Computed values

LiAgGa2 (Fm-3m); DFT-r2SCAN; density 6.58 g/cm³; cohesive energy 2.66 eV/atom; states at Fermi level 0.275 per eV per atom
UTc₃C (Pm3̄m); DFT-r2SCAN; bulk modulus 253 GPa
SrCu₂ (P6/mmm); DFT-r2SCAN; density 5.40 g/cm³; energy above competing phases 35 meV/atom; cohesive energy 3.23 eV/atom; states at Fermi level 0.37 per eV per atom
rock-salt LaAs (Fm-3m); PBEsol, at 300 K with vibrations; volume at 300 K with vibrations by PBEsol 28.78 Å³ per atom [lab value: volume 28.72 Å³/atom (diffraction)]
trimanganese silicide (Mn₃Si) (Fm3̄m); DFT-r2SCAN; volume 11.2 Å³/atom [lab value: volume 11.67 Å³/atom (diffraction)]
KNiSb (Pnma); DFT-r2SCAN; volume 28.3 Å³/atom
Rb₃Ag₃Sb₂ (R3̄m); r2SCAN+rVV10; magnetic moment 0.00 μB/atom
Co₃Ni₂Pt (C2/m), double counting: fixed, kelvin: 600; PBEsol+DMFT at 600 K with a fixed double counting; magnetic ions' share of the states at the poorer edge of the gap by DMFT, taken as 0 if there is no gap or a wide band sets it 0.0 %